[r²SCAN+rVV10] CH5SeSBr3 (space group P1): mean atoms-in-molecules (AIM) charge on C = -0.15 e, mean atoms-in-molecules (AIM) charge on H = 0.12 e, mean atoms-in-molecules (AIM) charge on Se = 0.36 e, mean atoms-in-molecules (AIM) charge on S = 0.24 e, mean atoms-in-molecules (AIM) charge on Br = -0.35 e
[r²SCAN+rVV10] Ba₂MgSb₂ (space group Ibam, no. 72): bulk modulus = 35 GPa
[r²SCAN] Ba₄S₂SeTe (space group Pmmm, no. 47), ε_[001] = +1%, uniaxial: total (electronic + ionic) dielectric constant = 16.5
[r²SCAN+U] F₆TiV (space group Fm-3m, no. 225): fully spin-polarised energy range at the top of the valence band = 4.72 eV, CBM offset between the two spin channels = 0.45 eV
[LDA] Cu₄Rh₃ (space group I4/mmm, no. 139) (remark: doubtful: it includes the strain energy of another functional's geometry): formation energy per atom = 0.10 eV atom⁻¹
[PBEsol] tetragonal BCr₂: volume = 9.1 A^3/atom [measured: volume = 9.67 Å³/atom (diffraction)]
[MS1] Co₄ScTi (space group F-43m, no. 216): N(E) within ~0.2 eV of E_F = 1.034 states/eV per atom
[r²SCAN+U] CrO₃V (space group R3c, no. 161): formation energy per atom = -2.44 eV atom⁻¹
[HSE06] Ca₄S₄SeSr₂Te (space group C2, no. 5) (remark: doubtful: it includes the strain energy of another functional's geometry): mixing energy relative to Sr₂Ca₄TeSe₅ and Sr₂Ca₄TeS₅ in the C2 structure = 3.943 meV atom⁻¹
[r²SCAN] GeZnZr (space group Pnma, no. 62): Drude plasma frequency = 2.18 eV, rms electron group velocity at E_F = 4.90 ×10⁵ m/s, ρ·λ = 56.7 ×10⁻¹⁶ Ω m², plasma frequency along the direction where it is lowest = 2.02 eV, ω_p,max = 2.28 eV, ρλ product along the best axis = 52.8 ×10⁻¹⁶ Ω m²
[r²SCAN+U] CuNiFeF6 (space group P42nm), at 300 K: lattice thermal conductivity κ_L of an individual 100 nm crystallite along the a axis = 3.3 W/(m·K), lattice contribution to the thermal conductivity along b within one grain of size 100 nm = 3.3 W/(m·K), c-axis lattice thermal conductivity of a single 100 nm grain = 2.7 W/(m·K)
[LDA] NiZnAs (space group P4/nmm): bulk modulus = 132 GPa
[HSE06] amorphous TiO2, interstitial Ti (remark: this method failed its lab check; a learned potential made the glass; the carrier often lies away from the defect): standard deviation over sites of the +3/+2 transition level above the valence band edge = 0.26 eV, standard deviation over sites of the +2/+1 transition level above the valence band edge = 0.24 eV, standard deviation over sites of the +4/+2 transition level above the valence band edge = 0.16 eV, standard deviation over sites of the +3/+1 transition level above the valence band edge = 0.12 eV
[r²SCAN] Bi₂MoTi₈ (space group C2/m, no. 12): volume = 18.6 A^3/atom
[r²SCAN+rVV10] P4/nmm WO3(001) on Fd-3m MgSc2S4(100): work of interfacial separation = 1.29 J/m^2, minimum atom–atom distance between film and substrate = 2.02 angstrom, interface dipole Δ = -1.28 eV
[r²SCAN with HSE06 band edges] B₅IMg₈N₁₀ (space group Imma, no. 74), B_N defect, 16j position, fractional coordinates 0.14, 0.12, 0.1, at the defect's most favourable allowed chemical potentials (remark: further charges may be stable): energy of formation for net charge -2 with the electron chemical potential at the VBM = 10.94 eV
[r²SCAN+rVV10] Fr2AuAsCl6 (space group Fm-3m): EFG V_zz (Fr) = 0.00 ×10²¹ V/m², EFG V_zz (As) = 0.00 ×10²¹ V/m², EFG V_zz (Au) = 0.00 ×10²¹ V/m², EFG V_zz (Cl) = 19.3 ×10²¹ V/m², Cl-site field-gradient asymmetry parameter = 0.00, modulus of the chlorine nuclear quadrupole coupling e²Qq/h = 38.2 MHz
[r²SCAN] Fe₃Zn₅ (space group Cmmm, no. 65): bare Drude plasma energy = 6.18 eV, minimum principal-axis bare plasma energy ħω_p,min = 5.69 eV, first (lowest) plasmon energy = 14.39 eV, negative of the ratio of the real to the imaginary part of the permittivity at 633 nm = 0.30, solar absorptance at zero transmittance = 37 %, visible transmittance T_vis at a film thickness of 10 nm = 32 %
[GFN1-xTB (tight binding)] Al6PAs5 (space group R3): bulk modulus = 67 GPa
[r²SCAN] Li₂MoNpO₆ (space group R3, no. 146): theoretical electronic band gap = 0.93 eV
[revTPSS] Hf4BP3 (space group Pm-3m): volume = 16.7 A^3/atom
[PBEsol] Sc3In3Ga2N8 (space group P2/m), -1.2% biaxial strain in the (010) plane: energy difference ΔE with respect to the unstrained lattice = 4.177 meV atom⁻¹, average in-plane stress (σ_xx + σ_yy)/2 (tensile > 0) = -5.004 GPa
[HSE06] BaSnTe₂ (space group P4/mmm, no. 123): theoretical electronic band gap = 0.97 eV
[r²SCAN + spin-orbit coupling] hexagonal Rb₃Sb (remark: The undoped crystal's own electrons and holes change the coefficient by 10 μV/K or more up to 10¹⁹ per cm³ at 600 K and up to 10²⁰ at 900 K, and the second set's often at heavier doping and lower temperature too. Those values, of which some even have their sign reversed, hang on the gap, and on giving electrons and holes the same relaxation time. r2SCAN usually makes a gap too narrow. HSE06 gives these bands a gap of 0.59 eV): conductivity-to-relaxation-time ratio (undoped, a direction, 300 K) = 0.00091 ×10¹⁸ per Ω m s, conductivity-to-relaxation-time ratio (undoped, a direction, 600 K) = 0.17 ×10¹⁸ per Ω m s, conductivity-to-relaxation-time ratio (undoped, a direction, 900 K) = 1.1 ×10¹⁸ per Ω m s, undoped conductivity σ along lattice vector c divided by scattering time τ at 300 K = 0.0012 ×10¹⁸ per Ω m s, undoped conductivity σ along lattice vector c divided by scattering time τ at 600 K = 0.23 ×10¹⁸ per Ω m s, undoped conductivity σ along lattice vector c divided by scattering time τ at 900 K = 1.4 ×10¹⁸ per Ω m s
[r²SCAN] Au₅La₆Sn (space group Cmmm, no. 65): shortest La–Au distance = 3.24 angstrom, shortest La–Sn distance = 3.33 angstrom
[r²SCAN] IrSi on Si(111), with segregated O: interface energy = -0.51 J/m^2
[HSE06] Hf₀.₁₈₁₈Si₀.₁₈₁₈N₀.₁₈₁₈O₀.₄₅₄₅ glass, Ag_Si defect (remark: this method missed its lab check in oxides; a learned potential made the glass): σ[ε_vert(0→-1) − E_VBM] over sites = 0.64 eV, σ[ε_vert(-2→-1) − E_VBM] over sites = 0.20 eV, σ[ε_vert(-2→-3) − E_VBM] over sites = 0.33 eV, σ[ε_vert(-3→-2) − E_VBM] over sites = 0.24 eV
[r²SCAN] Li₃Sc₂Se₆U (space group C2/m, no. 12): formation energy per atom = -1.73 eV atom⁻¹
[r²SCAN+rVV10] Au₃BiSe₄ (space group I-42m, no. 121): N(E) within ~0.4 eV of E_F = 0.552 states/eV per atom
[r²SCAN] CdHgZn2Se4 (space group P3m1), +4.5% shear strain between [11-20] and [1-100]: frequency of the lowest Γ-point optical mode (negative values denote imaginary frequencies) = 20.05 cm⁻¹
[r²SCAN] Cu₂GaSSe₂ (space group Cc, no. 9): mean atoms-in-molecules (AIM) charge on Cu = 0.50 e, mean atoms-in-molecules (AIM) charge on Ga = 1.16 e, mean atoms-in-molecules (AIM) charge on Se = -0.64 e, mean atoms-in-molecules (AIM) charge on S = -0.88 e
[r²SCAN] ScMo2 (space group P63/mmc): shear modulus of elasticity = 46.8 GPa, modulus of elasticity in tension = 128 GPa, Poisson's ratio = 0.37, density = 7.25 g/cm³, bulk modulus = 165 GPa, universal anisotropic index = 0.21